PBEsol+DMFT run on ZnPt3V2 (space group P4/mmm, #123), +0.75% uniaxial strain along [001] finished: Sommerfeld coefficient γ = 11.736 mJ/(mol K²)
GGA-PBEsol run on B5N4P (space group I-4m2, #119) finished: lowest zone-centre optic mode frequency (negative when imaginary) = 282.0 cm⁻¹, coefficient of linear expansion at room temperature averaged over the three principal axes = 1.857 ppm/K, average Grüneisen parameter at room temperature = 0.693, heat capacity C_p at room temperature = 103.8 J/(mol K), entropy at 298.15 K = 56.94 J/(mol K)
r²SCAN run on clinopyroxene ZnSiO3 (space group C2/c, #15) finished: vibrational entropy at 50 K = 5.5 J/(mol K), vibrational entropy at 100 K = 21.0 J/(mol K), vibrational entropy at 200 K = 55.0 J/(mol K), vibrational entropy at 298 K = 85.0 J/(mol K), vibrational entropy at 600 K = 153.5 J/(mol K), vibrational entropy at 1000 K = 212.0 J/(mol K) [expt.: standard entropy = 89.5 J/(mol K) (monoclinic, 298 K)]
PBEsol+DMFT run on AgNi6Sb (space group P-6m2, #187) finished: Sommerfeld coefficient γ = 49.312 mJ/(mol K²)
r²SCAN run on Cr3B4 (space group Immm, #71) finished: bulk modulus at room temperature = 202 GPa, heat capacity C_p at room temperature = 118.3 J/(mol K), specific heat (300 K) = 0.593 J/g·K, electronic heat capacity = 2.1 J/(mol K)
PBEsol+DMFT run on Ba3Cu2O6 (space group I4/mmm), (101) surface, 3.8 Å film finished: Sommerfeld coefficient γ = 49.65 mJ/(mol K²)
r²SCAN run on Pd3AgZn12 (space group P4/mmm) finished: energy above the ground-state hull = 30 meV per atom, E_coh = 2.32 eV atom⁻¹, electronic density of states at the Fermi level N(E_F) = 0.28 per eV per atom, band-structure Sommerfeld coefficient γ_band = 10.4 mJ/(mol K²), mass density = 8.93 g/cm^3
GGA-PBEsol run on InPS (space group P2_1/m, #11) finished: lowest zone-centre optic mode frequency (negative when imaginary) = 46.70 cm⁻¹, coefficient of linear expansion at room temperature averaged over the three principal axes = 13.81 ppm/K, average Grüneisen parameter at room temperature = 1.416, heat capacity C_p at room temperature = 70.35 J/(mol K), entropy at 298.15 K = 96.03 J/(mol K)
r²SCAN run on In2IrSr (space group Cmcm, #63) finished: energy above the ground-state hull = 0.0 meV per atom, E_coh = 3.96 eV atom⁻¹, electronic density of states at the Fermi level N(E_F) = 0.49 per eV per atom, band-structure Sommerfeld coefficient γ_band = 4.64 mJ/(mol K²), mass density = 8.71 g/cm^3, formation enthalpy with spin-orbit coupling = -0.517 eV atom⁻¹
r²SCAN run on hexagonal Laves phase Os2Ce finished: energy above the ground-state hull = 0.0 meV per atom, E_coh = 6.98 eV atom⁻¹, electronic density of states at the Fermi level N(E_F) = 1.04 per eV per atom, band-structure Sommerfeld coefficient γ_band = 7.32 mJ/(mol K²), mass density = 15.81 g/cm^3, formation enthalpy with spin-orbit coupling = -0.265 eV atom⁻¹ [expt.: Sommerfeld coefficient = 21.99 mJ/(mol K²) (MgZn2 type, normal state, extrapolated from above Tc, specific heat)]
r²SCAN run on V7B4C4 (space group Immm, #71) finished: energy above the ground-state hull = 24 meV per atom, E_coh = 6.57 eV atom⁻¹, electronic density of states at the Fermi level N(E_F) = 0.29 per eV per atom, band-structure Sommerfeld coefficient γ_band = 10.2 mJ/(mol K²), mass density = 5.67 g/cm^3
PBEsol+DMFT run on Mo2WCrC2N2 (space group P-3m1, #164) finished: Sommerfeld coefficient γ = 7.624 mJ/(mol K²)
r²SCAN run on Y3S4 (space group C2/m, #12) finished: energy above the ground-state hull = 0.0 meV per atom, E_coh = 5.84 eV atom⁻¹, electronic density of states at the Fermi level N(E_F) = 0.26 per eV per atom, band-structure Sommerfeld coefficient γ_band = 4.27 mJ/(mol K²), mass density = 3.83 g/cm^3
r2SCAN+rVV10 run on Cr3GaZn2Te8 (space group R-3m, #166) finished: C_V at 50 K = 134 J/(mol K), C_V at 100 K = 251 J/(mol K), C_V at 200 K = 318 J/(mol K), C_V at 298 K = 335 J/(mol K), C_V at 600 K = 346 J/(mol K), C_V at 1000 K = 347 J/(mol K)
r²SCAN run on ZrLi2F6 (space group P-31m, #162) finished: C_V at 50 K = 25.2 J/(mol K), C_V at 100 K = 81.0 J/(mol K), C_V at 200 K = 153.9 J/(mol K), C_V at 298 K = 185.4 J/(mol K), C_V at 600 K = 213.3 J/(mol K), C_V at 1000 K = 220.5 J/(mol K)
r²SCAN run on CoNb2B2 (space group Immm, #71) finished: energy above the ground-state hull = 42 meV per atom, E_coh = 6.63 eV atom⁻¹, electronic density of states at the Fermi level N(E_F) = 0.45 per eV per atom, band-structure Sommerfeld coefficient γ_band = 5.25 mJ/(mol K²), mass density = 7.99 g/cm^3
r²SCAN run on ZnFe5Nb4 (space group P4/mmm, #123) finished: energy above the ground-state hull = 133 meV per atom, E_coh = 4.98 eV atom⁻¹, electronic density of states at the Fermi level N(E_F) = 0.54 per eV per atom, band-structure Sommerfeld coefficient γ_band = 12.8 mJ/(mol K²), mass density = 8.40 g/cm^3
r²SCAN run on Cu2AgZn (space group Cmcm) finished: energy above the ground-state hull = 73 meV per atom, E_coh = 3.02 eV atom⁻¹, electronic density of states at the Fermi level N(E_F) = 0.25 per eV per atom, band-structure Sommerfeld coefficient γ_band = 2.40 mJ/(mol K²), mass density = 9.29 g/cm^3
r²SCAN run on SnAl2La5 (space group I4/mcm, #140) finished: energy above the ground-state hull = 5 meV per atom, E_coh = 4.28 eV atom⁻¹, electronic density of states at the Fermi level N(E_F) = 0.75 per eV per atom, band-structure Sommerfeld coefficient γ_band = 14.24 mJ/(mol K²), mass density = 5.63 g/cm^3, formation enthalpy with spin-orbit coupling = -0.516 eV atom⁻¹
r²SCAN run on Al9Ca5 (space group R-3m, #166) finished: energy above the ground-state hull = 11 meV per atom, E_coh = 3.39 eV atom⁻¹, electronic density of states at the Fermi level N(E_F) = 0.45 per eV per atom, band-structure Sommerfeld coefficient γ_band = 14.8 mJ/(mol K²), mass density = 2.34 g/cm^3
PBEsol+DMFT run on Cu6AgCo (space group P2/m, #10) finished: Sommerfeld coefficient γ = 45.336 mJ/(mol K²)
r²SCAN run on amorphous Ni59Al22Nb12W7 (remark: a learned potential made the glass; some cells are partly ordered) finished: lattice vibrational entropy at room temperature = 3.55 k_B per atom, zero-point energy (ZPE) = 38.2 meV per atom
r²SCAN run on Sc2TaCo2 (space group Immm) finished: energy above the ground-state hull = 133 meV per atom, E_coh = 5.21 eV atom⁻¹, electronic density of states at the Fermi level N(E_F) = 0.61 per eV per atom, band-structure Sommerfeld coefficient γ_band = 7.20 mJ/(mol K²), mass density = 7.68 g/cm^3, formation enthalpy with spin-orbit coupling = -0.120 eV atom⁻¹
r²SCAN run on CuAsTeO6 (space group P-31c) finished: energy above the ground-state hull = 108 meV per atom, E_coh = 3.86 eV atom⁻¹, electronic density of states at the Fermi level N(E_F) = 0.20 per eV per atom, band-structure Sommerfeld coefficient γ_band = 4.23 mJ/(mol K²), mass density = 5.92 g/cm^3, formation enthalpy with spin-orbit coupling = -0.951 eV atom⁻¹
PBEsol+DMFT run on Ta2MoCO2 (space group Pm), on the lattice of Ta2MoCN2 finished: Sommerfeld coefficient γ = 14.076 mJ/(mol K²)
PBEsol+DMFT run on Ag2CoSc3 (space group P4/mmm, #123) finished: Sommerfeld coefficient γ = 14.976 mJ/(mol K²)
PBEsol+DMFT run on TiTa2Mo3 (space group P4/mmm) finished: Sommerfeld coefficient γ = 18.498 mJ/(mol K²)
PBEsol+DMFT run on Sn2Mo (space group I4/mcm, #140) finished: Sommerfeld coefficient γ = 4.371 mJ/(mol K²)
r²SCAN run on Be3ZnKF9 (space group P-6c2, #188) finished: C_V at 50 K = 56 J/(mol K), C_V at 100 K = 126 J/(mol K), C_V at 200 K = 211 J/(mol K), C_V at 298 K = 259 J/(mol K), C_V at 600 K = 318 J/(mol K), C_V at 1000 K = 337 J/(mol K)
PBEsol+DMFT run on merenskyite (PdTe2), +1% uniaxial strain along [11-20] finished: Sommerfeld coefficient γ = 3.534 mJ/(mol K²) [expt.: PdTe2 (P-3m1): Sommerfeld coefficient = 6 mJ/(mol K²) (from 0.4 to 3 K, from the normal state's heat capacity, on a single crystal)]
GGA-PBEsol run on Sn2InAu (space group P4/mmm, #123) finished: lowest zone-centre optic mode frequency (negative when imaginary) = 42.22 cm⁻¹, coefficient of linear expansion at room temperature averaged over the three principal axes = 25.07 ppm/K, average Grüneisen parameter at room temperature = 2.444, heat capacity C_p at room temperature = 105.40 J/(mol K), entropy at 298.15 K = 226.12 J/(mol K)
r²SCAN run on SrCa4Mg2 (space group Cmmm) finished: energy above the ground-state hull = 93 meV per atom, E_coh = 1.90 eV atom⁻¹, electronic density of states at the Fermi level N(E_F) = 1.14 per eV per atom, band-structure Sommerfeld coefficient γ_band = 18.76 mJ/(mol K²), mass density = 1.79 g/cm^3